Calculated properties

compound & functional & V/N [Å3/atom] & experimental value \\
\hline
Heusler TiFe$_2$Ga & LDA & 11.6 & volume 12.54 Å³/atom (diffraction) \\